Within r²SCAN, Sr2AgAu3Zn4 (space group P-4m2) is found to have a bare conduction-electron plasma energy E<sub>p</sub> of 5.22 eV, a minimum principal-axis bare plasma energy ħω_p,min of 4.24 eV, a lowest plasmon energy ħω_pl of 8.56 eV, a −ε′/ε″ (633 nm) of 0.98, a percentage of solar radiation absorbed by an opaque slab of 25 % and a visible light transmission (VLT) through a 10 nm film of 31 %.
amorphous aluminum hafnium strontium oxide (Hf/(Al+Hf+Sr) = 0.17, Sr/(Al+Hf+Sr) = 0.06) was studied in r2SCAN+rVV10 (remark: a learned potential made the glass), where its Cahill-Pohl minimum thermal conductivity at 300 K equals 1.2 W/m-K, its Cahill-Pohl minimum thermal conductivity at high temperature equals 1.5 W/m-K, its longitudinal sound velocity equals 6.37 km s⁻¹ and its shear wave speed equals 3.46 km s⁻¹.
ZnGa<sub>2</sub>Al (space group P4/mmm) was studied in r²SCAN, where its ε<sub>2</sub>^inter(3 eV) equals 5.7 and its ε<sub>2</sub>^inter(5 eV) equals 1.0.
ScCo2P2 (space group P4/nmm) was studied in r²SCAN, where its magnetization equals 0.093 T and its spin polarization ratio at the Fermi level equals 1 %.
Within r²SCAN, La<sub>8</sub>CoRh<sub>2</sub>Pt (space group P2/m) is found to have a magnetization of 0.003 T and a spin polarization ratio at the Fermi level of -7 %.
Within r²SCAN, Pt<sub>3</sub>CuZn (space group C2/c) is found to have a bare conduction-electron plasma energy E<sub>p</sub> of 5.51 eV, a minimum principal-axis bare plasma energy ħω_p,min of 4.10 eV, a −ε′/ε″ (633 nm) of 0.33, a percentage of solar radiation absorbed by an opaque slab of 33 %, a visible light transmission (VLT) through a 10 nm film of 21 % and a spectral extent of optical hyperbolicity of 0.00 eV.
Within r²SCAN, La<sub>2</sub>O<sub>2</sub>Te (space group I4/mmm) is found to have a band gap E<sub>g</sub> neglecting spin-orbit coupling (r2SCAN) of 2.46 eV.
Within r2SCAN+rVV10, the interface between W(110) and baddeleyite-structured HfO<sub>2</sub>(001) (remark: this method failed a lab check: a work of adhesion's change between two substrates) is found to have a work of separation (WoS) of 2.19 J/m2, a W<sub>ad</sub> (capped at 2γ_metal) of 2.19 J/m2 and a contact angle of 116 deg.
Within r2SCAN+rVV10, CsNaPdBi<sub>2</sub> (space group Cmcm) is found to have a principal EFG component V<sub>zz</sub> at the Cs site of -3.45 ×10²¹ V/m², a Cs quadrupolar asymmetry parameter η<sub>Q</sub> of 0.82, a Cs quadrupolar coupling constant C<sub>Q</sub> (absolute value) of 0.286 MHz, a maximum cesium nuclear quadrupole resonance (NQR) frequency of 0.057 MHz, a principal EFG component V<sub>zz</sub> at the Na site of 0.81 ×10²¹ V/m² and a Na quadrupolar asymmetry parameter η<sub>Q</sub> of 0.16.
an In<sub>0.0625</sub>Al<sub>0.875</sub>Ga<sub>0.0625</sub>As/In<sub>0.3125</sub>Al<sub>0.6875</sub>As<sub>0.125</sub>P<sub>0.875</sub> heterostructure on GaAs(110) was studied in HSE06+SOC, where its conduction band offset (In<sub>0.3125</sub>Al<sub>0.6875</sub>As<sub>0.125</sub>P<sub>0.875</sub> relative to In<sub>0.0625</sub>Al<sub>0.875</sub>Ga<sub>0.0625</sub>As) equals -0.085 eV, its valence band offset (In<sub>0.0625</sub>Al<sub>0.875</sub>Ga<sub>0.0625</sub>As relative to In<sub>0.3125</sub>Al<sub>0.6875</sub>As<sub>0.125</sub>P<sub>0.875</sub>) equals 0.317 eV, its calculated band gap of In<sub>0.0625</sub>Al<sub>0.875</sub>Ga<sub>0.0625</sub>As equals 1.888 eV and its calculated band gap of In<sub>0.3125</sub>Al<sub>0.6875</sub>As<sub>0.125</sub>P<sub>0.875</sub> equals 2.120 eV.
Within r²SCAN, Sc<sub>3</sub>Hf<sub>5</sub>N<sub>8</sub> (space group R-3m) is found to have an incompressibility of 254 GPa.
Within vdW-DF3-opt1, AgAlTe2 (space group P42/m) is found to have an atomic volume of 33.1 A^3/atom. As measured, AgAlTe2 (I-42d) has a volume of 29.31 Å³/atom (diffraction).
Mn<sub>2</sub>SiSe<sub>4</sub> olivine (300 K) was studied in r²SCAN, where its lattice thermal conductivity along the a axis within a single 100 nm grain equals 1.0 W/m-K, its lattice thermal conductivity along the b axis within a single 100 nm grain equals 1.3 W/m-K and its c-axis lattice thermal conductivity of a single 100 nm grain equals 1.8 W/m-K.
Ti<sub>5</sub>GeSb<sub>3</sub> (space group P6<sub>3</sub>/mcm) was studied in r²SCAN, where its small-sphere absorption in water over the 400–700 nm range equals 15 μm²/μm³ and its small-sphere absorption in water over the 700–1350 nm range equals 5.8 μm²/μm³.
Within r2SCAN+rVV10, Ag2SnGeSe4 (space group Pmn21) is found to have an elastic constant C<sub>11</sub> of 113 GPa, an elastic constant C<sub>12</sub> of 31.7 GPa, an elastic constant C<sub>13</sub> of 28.4 GPa, an elastic constant C<sub>22</sub> of 53.7 GPa, an elastic constant C<sub>23</sub> of 21.1 GPa and an elastic constant C<sub>33</sub> of 65.1 GPa.
Within r²SCAN, Ti<sub>2</sub>NiRhSb<sub>2</sub> (space group R3m) is found to have an average Bader charge of Ti of 1.41 e, an average Bader charge of Ni of -0.84 e, an average Bader charge of Rh of -1.28 e and an average Bader charge of Sb of -0.35 e.